Simulation summary

At the GGA-PBEsol level, chalcopyrite GaLiTe2 [I-42d, tetragonal] shows a mean linear thermal expansion coefficient at 300 K of 9.252 10⁻⁶/K, a mean Grüneisen parameter at 300 K of 0.620, a heat capacity at constant pressure at 300 K of 93.48 J/(mol K) and an entropy at 298.15 K of 154.04 J/(mol K). As measured, GaLiTe2 (I-42d) has a linear thermal expansion coefficient of 9.8 10⁻⁶/K (chalcopyrite, 303 to 563 K, variable-temperature powder XRD).